Computed values

| crystal | space group | system | theory | remark | result | lab value |
|---|---|---|---|---|---|---|
| AuSb | #11 | - | rMS-RPBEl | - | electronic density of states near the Fermi level (within about 0.2 eV) 0.414 states/eV per atom; average Fermi velocity 10.79 10⁵ m/s | - |
| Sn₃CdO₄ | #38 | (001) biaxial strain, ε∥ = +2%, ε⊥ = 0 | r2SCAN+D3(BJ) | - | electronic density of states near the Fermi level (within about 0.2 eV) 0.024 states/eV per atom; strain energy per atom 6.715 meV/atom; mean in-plane stress (negative in compression) 3.000 GPa | - |
| Mg2GaO4 | I4/mmm | on the lattice of Mg2AlO4 | r2SCAN | - | electronic density of states near the Fermi level (within about 0.2 eV) 0.677 states/eV per atom | - |
| Al₂AgCo | #225 | at 10 gigapascals | r2SCAN | - | electronic density of states near the Fermi level (within about 0.2 eV) 0.527 states/eV per atom; average Fermi velocity 5.576 10⁵ m/s | - |
| AlRuCo | #156 | constrained to the CoAgAl lattice | PBEsol | - | electronic density of states near the Fermi level (within about 0.2 eV) 1.020 states/eV per atom; spin polarization near EF -31.09 %; shear modulus (VRH average) 69.84 GPa; E_Hill 173.5 GPa; elastic constant C11 234.3 GPa; elastic constant C12 83.31 GPa | - |
| AlIrSc | #189 | - | HSE06 | - | electronic density of states near the Fermi level (within about 0.2 eV) 0.480 states/eV per atom | - |
| Co5Ni4 | I4/mmm | - | OFR2 | - | electronic density of states near the Fermi level (within about 0.2 eV) 1.009 states/eV per atom; spin polarization near EF -69.18 %; largest on-site spin moment 1.739 μB | - |
| Ni₃SnS₄ | #215 | - | LDA | - | electronic density of states near the Fermi level (within about 0.2 eV) 0.839 states/eV per atom | - |
| Al3Ni2 | Immm | - | BEEF-vdW | - | electronic density of states near the Fermi level (within about 0.2 eV) 0.438 states/eV per atom | - |
| HfAg | P4/nmm | +2.25% shear strain between [100] and [001] | LDA | - | electronic density of states near the Fermi level (within about 0.2 eV) 0.536 states/eV per atom; average Fermi velocity 4.907 10⁵ m/s | - |
| Rh₃Ir | #221 | (111) surface plane, 4.4-Å-thick slab | HSE12s | - | electronic density of states near the Fermi level (within about 0.2 eV) 0.967 states/eV per atom | - |
| ZnAuAl₂Ba | #107 | - | PBEsol | - | electronic density of states near the Fermi level (within about 0.2 eV) 0.541 states/eV per atom; shear modulus (VRH average) 30.43 GPa; E_Hill 78.57 GPa; elastic constant C11 107.8 GPa; elastic constant C12 29.72 GPa; elastic constant C13 50.83 GPa | - |
| Fe₂NpSi₂ | #139 | (001) biaxial strain, ε∥ = +4.5%, ε⊥ = 0 | LDA | - | electronic density of states near the Fermi level (within about 0.2 eV) 3.514 states/eV per atom; largest on-site spin moment 0.001 μB | - |
| Ta4CuPtAl4 | Amm2 | - | PBEsol | - | electronic density of states near the Fermi level (within about 0.2 eV) 0.528 states/eV per atom; shear modulus (VRH average) 72.06 GPa; E_Hill 190.2 GPa; Hill-averaged Poisson ratio 0.320; longitudinal sound speed in the polycrystalline material 4.833 km s⁻¹; polycrystalline shear wave velocity 2.489 km s⁻¹ | - |
| Cu₃Ag | #12 | -1.2% isotropic strain within the (001) plane | SCAN | - | electronic density of states near the Fermi level (within about 0.2 eV) 0.270 states/eV per atom; average Fermi velocity 10.91 10⁵ m/s | - |
| Al₂NiFe | #123 | - | HSE12s | - | electronic density of states near the Fermi level (within about 0.2 eV) 0.262 states/eV per atom; average Fermi velocity 6.215 10⁵ m/s | - |
| Al₂NiY | #63 | - | optB86b-vdW+U+SOC | - | electronic density of states near the Fermi level (within about 0.2 eV) 0.474 states/eV per atom | - |
| β-cobalt metal | - | -3% axial strain along [001] at fixed cross-section | MGGAC | - | electronic density of states near the Fermi level (within about 0.2 eV) 0.573 states/eV per atom; average Fermi velocity 5.590 10⁵ m/s; spin polarization near EF -57.25 %; largest on-site spin moment 1.856 μB | Co (cubic close-packed (fcc), nanocrystalline, Fm-3m): ordered moment = 1.8 μB (film, 21.6 nm, for Co, 300 K, SQUID magnetometry) |
| RuV₇ | #139 | (100) surface plane, 8.4-Å-thick slab | vdW-DF2 | - | electronic density of states near the Fermi level (within about 0.2 eV) 1.162 states/eV per atom | - |
| ReMoV₂ | #216 | constrained to the V₂MoCr lattice | mBEEF | - | electronic density of states near the Fermi level (within about 0.2 eV) 0.454 states/eV per atom; average Fermi velocity 6.311 10⁵ m/s | - |
| Ti₅Te | #65 | at 8 gigapascals | WC | - | electronic density of states near the Fermi level (within about 0.2 eV) 1.363 states/eV per atom | - |
| AlNiYb | #189 | (101̄0) surface plane, 22.8-Å-thick slab | PBEsol | doubtful | electronic density of states near the Fermi level (within about 0.2 eV) 1.557 states/eV per atom | - |
| Cu₄TiSc₃ | #123 | - | SOGGA | - | electronic density of states near the Fermi level (within about 0.2 eV) 0.849 states/eV per atom; spin polarization near EF 16.17 %; largest on-site spin moment 0.514 μB | - |
| Ni₂Fe₂Co₃ | #44 | at 15 gigapascals | r2SCAN | - | electronic density of states near the Fermi level (within about 0.2 eV) 0.873 states/eV per atom; spin polarization near EF -71.03 %; largest on-site spin moment 2.696 μB | - |
| Ni2P | P-62m | - | revTPSS | - | electronic density of states near the Fermi level (within about 0.2 eV) 0.580 states/eV per atom | - |
| PbTa₂ | #139 | (110) biaxial strain, ε∥ = -3.6%, ε⊥ = 0 | PBEsol+SOC | - | electronic density of states near the Fermi level (within about 0.2 eV) 0.400 states/eV per atom; average Fermi velocity 4.673 10⁵ m/s | - |
| LaReSi2 | Cmcm | on the lattice of LaMnSi2 | HSE12s | - | electronic density of states near the Fermi level (within about 0.2 eV) 0.376 states/eV per atom | - |
| SrAgO2 | P4/mmm | - | AM05 | - | electronic density of states near the Fermi level (within about 0.2 eV) 0.160 states/eV per atom; average Fermi velocity 8.067 10⁵ m/s; isotropically averaged Drude plasma energy 4.437 eV; ωp (basal plane) 5.411 eV; c-axis Drude plasma frequency 0.704 eV; direction-averaged resistivity scaling figure of merit (ρ0λ) 21.47 10⁻¹⁶ Ω m² | - |
| CdEu₄Ba | #123 | - | HISS | doubtful: it relaxed to a cell whose proportions differ from the given one's by over 8% | electronic density of states near the Fermi level (within about 0.2 eV) 0.830 states/eV per atom; spin polarization near EF 25.22 %; largest on-site spin moment 7.361 μB | - |
| GaRuCr | #156 | - | LDA | doubtful | electronic density of states near the Fermi level (within about 0.2 eV) 1.008 states/eV per atom; spin polarization near EF -49.87 %; largest on-site spin moment 2.201 μB | - |
| ZrHf₂S₃Te₃ | #156 | - | vdW-DF3-opt2 | - | electronic density of states near the Fermi level (within about 0.2 eV) 0.282 states/eV per atom | - |
| RhIr₃ | #221 | (111) surface plane, 13.2-Å-thick slab | PBEsol | doubtful | electronic density of states near the Fermi level (within about 0.2 eV) 1.126 states/eV per atom | - |